Calculated properties

Crystal; Space group; System; Method; Result; lab value
Li2TaSbO6; R3, #146; -; DFT (r2SCAN); electronic contribution to the dielectric constant from r2SCAN 4.22; -
V2O5 (vanadium oxide); C2/m, #12; -; r2SCAN+rVV10; "volumetric mass density 3.24 g/cc; E_compound − E_competing phases 42 meV atom⁻¹; cohesion energy 5.91 eV/atom"; "V2O5 (Pmmn): cohesive energy = 5.56 eV per atom; V2O5 (rhombic, Pmmn): density = 3.357 g/cm³ (291 K)"
B2 CoAl; Pm-3m; +2.25% biaxial strain in the (111) plane; DFT (PBEsol); "lattice constant a 2.857 Å; volumetric mass density 6.123 g/cc; average nearest-neighbor distance 2.422 Å; minimum distance from Co to its nearest neighbors 2.422 Å; distance from Co to its farthest first-shell neighbor 2.491 Å; ε⊥ (normal to the (111) plane) -0.915 %"; "unstrained CoAl (CsCl type, Pm-3m): a = 2.86 Å; unstrained CoAl (cubic, Pm-3m): density = 6.04 g/cm³ (theoretical density)"
zinc-blende ZnS; F-43m; +3% uniaxial strain along [001]; Stillinger-Weber (force field); volume per atom 20 A^3/atom; unstrained ZnS (F-43m): volume = 19.09 Å³/atom (diffraction)
ordered Ti0.5Hf0.5Se2; P-3m1, #164; -; rev-vdW-DF2; D(E) averaged from about 0.4 eV below to about 0.4 eV above EF 0.240 states/eV per atom; -
Zr6RuSb2 (zirconium ruthenium antimonide); P-62m, #189; -; phonons alone in r2SCAN, at 300 K; mean free path of conduction electrons at room temperature with the r2SCAN meta-GGA 1.7 nm; -
LiScO2 (lithium scandium oxide); I4_1/amd, #141; -; DFT (r2SCAN); "volumetric mass density 3.44 g/cc; E_compound − E_competing phases -68 meV atom⁻¹"; -
Sr3Ni2O6 (strontium nickel oxide); R-3c, #167; -; hybrid DFT (HSE06); net spin moment 0.0 μB per atom; -